First-principles data

* tetragonal BaO2 (I4/mmm): HSE06@PBE calculated smallest direct gap 3.953 eV
* tetradymite-type Sb2SeTe2, free-standing 2D crystal, 1 monolayer: HSEsol calculated smallest direct gap 1.229 eV; vs measured: bulk Sb2SeTe2 (R-3m): band gap = 0.34 eV (296 K, optical transmission)
* 1T-tin disulfide, (0001)-plane biaxial strain: -3%, cell clamped out of plane: GW (G0W0@PBEsol) calculated smallest direct gap 2.620 eV; vs measured: unstrained SnS2 (P-3m1): smallest direct gap = 2.88 eV (optical measurement)
* orthorhombic Si2As2O (No. 36): PBE0@PBE calculated smallest direct gap 2.520 eV
* trigonal GeSi2 (No. 164), +2.4% biaxial strain parallel to (0001): GW (G0W0@PBE) calculated smallest direct gap 1.155 eV
* AlSb (F-43m), +3% uniaxial strain along [110], other dimensions held: GLLB-SC calculated smallest direct gap 2.270 eV; vs measured: unstrained AlSb (F-43m): smallest direct gap = 2.2 eV (Gamma-point gap)
* lonsdaleite silicon, uniaxial [11-20] strain of +1%: HSE calculated smallest direct gap 1.589 eV; vs measured: unstrained Si (Fd-3m): smallest direct gap = 3.48 eV
* Al3P2Sb (P3m1), on the lattice of Al3P2As: r²SCAN (remark: doubtful: the gap is so narrow that the bands may be crossed or inverted) calculated smallest direct gap 1.201 eV
* trigonal ordered Mg0.5Zn0.5Se (No. 156): WC calculated smallest direct gap 1.540 eV
* zinc-blende copper(I) chloride (No. 216), uniaxial ε_[001] = +2%, ε_⊥ = 0: HSE calculated smallest direct gap 2.409 eV; vs measured: unstrained CuCl (F-43m): band gap = 3.4 eV (direct)
* zinc-blende BP (F-43m), at 5 GPa: HSE06@PBE calculated smallest direct gap 4.375 eV; vs measured: BP (F-43m): smallest direct gap = 4.25 eV (film, photo- and electroreflectance)
* B1 strontium selenide: PBE0@PBE calculated smallest direct gap 4.442 eV; vs measured: smallest direct gap = 4.47 eV (single crystal, optical spectra)
* antifluorite lithium oxide: GW (G0W0@PBE) calculated smallest direct gap 7.848 eV
* tetragonal ordered In0.5Sc0.5N (No. 115): B3LYP calculated smallest direct gap 3.379 eV
* cristobalite-like GeSe2 (I-42d): HSE06@PBE calculated smallest direct gap 2.521 eV; vs measured: GeSe2 (P21/c): band gap = 2.5 eV (crystalline)
* zinc-blende ZnTe, 2 GPa: LAK calculated smallest direct gap 1.941 eV; vs measured: ZnTe (zinc blende, F-43m) at ambient pressure: band gap = 2.25 eV